Simulation summary

r²SCAN gives Ba5V5O14 (space group P-3m1) a crystal density of 5.57 g/cc, an energy relative to competing phases of -2 meV per atom and an atomization energy per atom of 6.03 eV per atom.
r²SCAN predicts that Ca2MgF6 (space group I4/mmm) has a crystal density of 3.299 g/cc, a ⟨dNN⟩ of 2.089 angstrom, a lattice parameter a of 3.794 angstrom, a c-axis lattice parameter of 15.27 angstrom and a ⟨dNN⟩ (Ca site, 12-fold coordination) of 2.731 angstrom.
r²SCAN gives Ba6MgIn (space group I4/mmm) a crystal density of 3.71 g/cc.
r²SCAN gives LaCu4Al (space group Cmmm) a crystal density of 7.17 g/cc, an energy relative to competing phases of -4 meV per atom, an atomization energy per atom of 4.13 eV per atom and a DOS at the Fermi level of 0.48 per eV per atom.
r²SCAN+rVV10 gives melt-quenched amorphous (Ta2O5)0.54(Nb2O5)0.46 (remark: a learned potential made the glass; the cells have voids) a volumetric mass density of 5.70 g/cc.
rVV10 gives V2SSeTe2 (space group R3m) a crystal density of 5.740 g/cc, a ⟨dNN⟩ of 2.549 angstrom, a lattice parameter a of 3.479 angstrom, a c-axis lattice parameter of 38.77 angstrom and an average first-shell bond length around the V site of 2.546 angstrom.
In the lab, BaAl2O4 (P63) shows a density of 3.99 g/cm³. r²SCAN+rVV10 gives paraelectric BaAl2O4 a crystal density of 4.11 g/cc, an energy relative to competing phases of -13 meV per atom and an atomization energy per atom of 6.38 eV per atom.
r²SCAN predicts that GdCuSi (space group P63/mmc) has a crystal density of 7.20 g/cc.
r²SCAN+rVV10 gives Bi2IrSe5 (space group C2/m) a crystal density of 8.05 g/cc, an energy relative to competing phases of 149 meV per atom, an atomization energy per atom of 3.56 eV per atom and a DOS at the Fermi level of 0.37 per eV per atom.
r²SCAN+rVV10 predicts that LaCu3Sb2 (space group C2/m) has a crystal density of 7.83 g/cc, an energy relative to competing phases of 28 meV per atom, an atomization energy per atom of 4.24 eV per atom and a DOS at the Fermi level of 0.26 per eV per atom.
r²SCAN+rVV10 predicts that Hf3Ge7TcSiF32 (space group Pm) has a crystal density of 4.59 g/cc, an energy relative to competing phases of 118 meV per atom and an atomization energy per atom of 4.90 eV per atom.
As measured, ScNiSi3 (Amm2) has a density of 4.09 g/cm³ (measured density). r²SCAN predicts that ScNiSi3 (space group Cmmm) has a crystal density of 4.14 g/cc, an energy relative to competing phases of -22 meV per atom, an atomization energy per atom of 5.18 eV per atom and a DOS at the Fermi level of 0.24 per eV per atom.
r²SCAN gives Nd2MgSnO6 (space group P21/c) a crystal density of 6.92 g/cc and an energy relative to competing phases of -5 meV per atom.
In experiments on Na (Im-3m), the density is 0.971 g/cm³ (at STP). In experiments on Na (bcc, Im-3m), the cohesive energy is 1.13 eV per atom. r²SCAN gives fcc Na a crystal density of 1.01 g/cc, an atomization energy per atom of 1.08 eV per atom and a DOS at the Fermi level of 0.449 per eV per atom.
r²SCAN gives WMo2O6 (space group P42/mnm) a crystal density of 7.83 g/cc, an energy relative to competing phases of 61 meV per atom and an atomization energy per atom of 6.08 eV per atom.
r²SCAN predicts that KBC2O6 (space group C2) has a crystal density of 2.34 g/cc, an energy relative to competing phases of 17 meV per atom and an atomization energy per atom of 5.77 eV per atom.
r²SCAN gives Pb5C2Ge3 (space group Cm) a crystal density of 8.140 g/cc, a ⟨dNN⟩ of 2.443 angstrom, a lattice parameter a of 14.02 angstrom, a cell parameter along the b axis of 4.142 angstrom, a c-axis lattice parameter of 10.28 angstrom and a conventional unit-cell parameter β of 119.2 degrees.
r²SCAN+rVV10 gives melt-quenched amorphous Ge24Si26Te26Se24 (remark: a learned potential made the glass) a volumetric mass density of 4.28 g/cc.
r²SCANh gives Zn16Ti7SiO32 (space group C2) a crystal density of 5.39 g/cc and an energy relative to competing phases of 22 meV per atom.
r²SCAN+rVV10 predicts that melt-quenched amorphous Al0.59Si0.41O1.097N0.406 (remark: a learned potential made the glass) has a mass per unit volume of 2.964 g/cc, a Young's modulus of elasticity of 158.720 GPa, an average coordination number of the cations of 4.234, a mean bond length ⟨d⟩ of 1.767 angstrom and an E_form of -2.539 eV per atom.
r²SCAN gives Y3NiPd (space group R3) a crystal density of 6.09 g/cc, an energy relative to competing phases of 30 meV per atom, an atomization energy per atom of 4.72 eV per atom and a DOS at the Fermi level of 1.04 per eV per atom.
r²SCAN predicts that AgKIn2O2 (space group Cm) has a crystal density of 5.112 g/cc, a ⟨dNN⟩ of 2.349 angstrom, a lattice parameter a of 13.82 angstrom, a cell parameter along the b axis of 3.237 angstrom, a c-axis lattice parameter of 6.687 angstrom and a conventional unit-cell parameter β of 117.4 degrees.
r²SCAN predicts that ScZrAuZn (space group Pmm2) has a crystal density of 8.71 g/cc.
r²SCAN+rVV10 gives CsGaSb3As (space group Pnma) a crystal density of 5.44 g/cc, an energy relative to competing phases of -1 meV per atom and an atomization energy per atom of 2.92 eV per atom.
r²SCAN+U+rVV10 gives Rb2Cu3O4 (space group I4/mmm) a crystal density of 4.64 g/cc, an energy relative to competing phases of 52 meV per atom and a DOS at the Fermi level of 0.10 per eV per atom.
In the lab, CaC2 (C2/c) shows a density of 2.17 g/cm³ (II, X-ray density) and a = 6.6, b = 4.19, c = 7.31 Å (83 K, on the paper's own axes). r²SCAN predicts that monoclinic CaC2-II has a crystal density of 2.196 g/cc, a ⟨dNN⟩ of 1.692 angstrom, a lattice parameter a of 6.606 angstrom, a cell parameter along the b axis of 4.174 angstrom, a c-axis lattice parameter of 7.341 angstrom and a conventional unit-cell parameter β of 106.7 degrees.
r²SCAN+rVV10 gives melt-quenched amorphous 33.3Al2O3·66.7TiO2 (remark: a learned potential made the glass) a volumetric mass density of 3.68 g/cc.
r²SCAN+rVV10 predicts that RbLiS (space group P4/nmm) has a crystal density of 2.99 g/cc, an energy relative to competing phases of -43 meV per atom and an atomization energy per atom of 3.25 eV per atom.
r²SCAN gives CuAu-I-type MnPd a crystal density of 9.12 g/cc, an energy relative to competing phases of -79 meV per atom, an atomization energy per atom of 4.21 eV per atom and a DOS at the Fermi level of 0.11 per eV per atom.
r²SCAN+rVV10 gives melt-quenched amorphous La0.47Al0.28Hf0.25O0.746N0.586 (remark: a learned potential made the glass) a volumetric mass density of 6.50 g/cc.
r²SCAN+rVV10 gives melt-quenched amorphous 52HfO2·19SrO·18SiO2·11ZrO2 (remark: a learned potential made the glass) a volumetric mass density of 6.65 g/cc.
r²SCAN predicts that Ba4Zr3O10 (space group I4/mmm) has a crystal density of 6.10 g/cc, an energy relative to competing phases of 0 meV per atom and an atomization energy per atom of 6.66 eV per atom.